DFT results

chalcopyrite BeP$_2$Sn by r2SCAN -> dω_max/dP 13.2 cm-1/GPa, mode Grüneisen parameter γ(ω$_{max}$) 1.84, lowest mode Grüneisen constant from 50 cm-1 upwards -0.4, K$_0$ 79 GPa
copper metagermanate (CuGeO$_3$) (space group P2$_1$/c) by r2SCAN -> dω_max/dP 4.8 cm-1/GPa, mode Grüneisen parameter γ(ω$_{max}$) 1.10, lowest mode Grüneisen constant from 50 cm-1 upwards 0.2, K$_0$ 178 GPa; vs lab value: CuGeO3 (Pmma): bulk modulus 40 GPa (energy-dispersive synchrotron X-ray diffraction)
CsCl-type MgPd (space group Pm$\bar{3}$m) by r2SCAN -> dω_max/dP 4.5 cm-1/GPa, mode Grüneisen parameter γ(ω$_{max}$) 1.91, lowest mode Grüneisen constant from 50 cm-1 upwards 1.91, K$_0$ 104 GPa
O$_9$ScV$_3$ (space group C2/c) by r2SCAN -> dω_max/dP 4.5 cm-1/GPa, mode Grüneisen parameter γ(ω$_{max}$) 0.14, lowest mode Grüneisen constant from 50 cm-1 upwards -2.2, K$_0$ 33 GPa